When ordered Ba0.5Sr0.5Bi2O4 in Cm is calculated with HSE06+D3 (remark: doubtful: it relaxed to a cell whose proportions differ from the given one's by over 8%), the calculated E_gap is 3.88 eV.
When ordered Hf0.5Zr0.5Ta0.75Nb0.25Sn in C2 is calculated with DFT-PBEsol, the N(E) within ~0.4 eV of EF is 0.566 states/eV per atom and the maximum phonon frequency at Γ (simulation cell) is 240.1 1/cm.
We ran DFT-r2SCAN on SnZn2Ir4Hf in P4/mmm and found that its volume-normalised absorption cross-section of a small spherical particle in water over 400–700 nm is 12 μm²/μm³ and its volume-normalised absorption cross-section of a small spherical particle in water over 700–1350 nm is 5.1 μm²/μm³.
We ran DFT-r2SCAN on ordered SrAu2Ge0.5Si1.5 in P-4m2 and found that its ε″ (interband, 0.5 eV) is 76, its ε″ (interband, 0.75 eV) is 33, its ε″ (interband, 1 eV) is 25, its ε″ (interband, 1.25 eV) is 17, its ε″ (interband, 1.5 eV) is 17 and its ε″ (interband, 2 eV) is 11.
We ran PET-OMAD-S (machine-learned potential) on GaTi2 in P63/mmc and found that its formation enthalpy is -0.44 eV per atom. Measurements on it find a formation enthalpy of -117 kJ/mol (powder, 298 K, direct synthesis calorimetry).
We ran r²SCAN+DMFT at 300 K with a fixed double counting, paramagnetic on Ga2Co21B6 in Fm-3m (double counting: fixed, bands: r2scan, kelvin: 300) and found that its Eg (DMFT, paramagnetic) is 0.0 eV, its largest screened local moment along one axis from paramagnetic DMFT is 0.26 μB and its maximum DMFT instantaneous local moment √⟨m_z²⟩ is 1.55 μB.
When gallium selenide (0001) (P63/mmc) contacted by fluorite-type PtIn2(111) is calculated with r²SCAN+rVV10 with HSE06 band edges (remark: this method failed a lab check: a barrier's change between two metals on one substrate), the n-SBH is 0.412 eV and the p-SBH is 1.38 eV.
We ran DFT-r2SCAN on Au2In3Ga9 in Immm and found that its ε″ (interband, 0.5 eV) is 185, its ε″ (interband, 0.75 eV) is 131, its ε″ (interband, 1 eV) is 89, its ε″ (interband, 1.25 eV) is 62, its ε″ (interband, 1.5 eV) is 52 and its ε″ (interband, 2 eV) is 33.
When IrV in Cmmm is calculated with DFT-r2SCAN, the D(EF) is 0.55 per eV per atom.
We ran DFT-r2SCAN on Ge7Te8 in P-3m1 and found that its incompressibility is 22 GPa.
We ran r²SCAN shifted to the HSE06 gap on CeSe2O6 in P21/c and found that its calculated energy difference ΔE (absorption onset minus band gap) is 0.08 eV, its absorption threshold for vertical transitions at α = 10 μm⁻¹ is 2.89 eV, its absorption coefficient at 589 nm from direct transitions is 0.00 per μm and its η_max of an ideal 0.5 μm thick solar cell (direct transitions only) is 8.5 %.
We ran PET-OMat-S+D3(BJ) (machine-learned potential) on ordered Cd0.25Hg0.25Zn0.5Se in P-42m (remark: without LO-TO splitting) and found that its ω_max(Γ) is 204 1/cm.
We ran DFT-r2SCAN on Al15AuPt4La5 in I4mm and found that its Fermi-level DOS including spin-orbit effects is 0.43 per eV per atom.
When electrons as charge carriers in RbAsO2 in Pbcm is calculated with HSE06 + spin-orbit coupling, the 600 K Seebeck coefficient when doped to 1e+18 carriers per cubic centimeter is -788 μV/K, the 600 K Seebeck coefficient when doped to 1e+19 carriers per cubic centimeter is -590 μV/K, the 600 K Seebeck coefficient when doped to 1e+20 carriers per cubic centimeter is -392 μV/K and the 600 K Seebeck coefficient when doped to 1e+21 carriers per cubic centimeter is -195 μV/K.
We ran DFT-r2SCAN on Rh5La2B4 in Fmmm (remark: metallic, and in good metals electrons carry most of the heat) and found that its κe (Wiedemann–Franz, 300 K) is 16 W/(m·K), its bulk-to-shear modulus ratio is 2.05, its compressional wave velocity is 5.90 km/s, its shear wave velocity is 3.20 km/s, its mean acoustic wave velocity is 3.57 km/s, its Debye temperature is 439 K and its κph,min is 1.2 W/(m·K).
When FrRb3Na2Bi2 in P3m1 is calculated with r²SCAN+rVV10, the V/N is 44.2 Å^3/atom.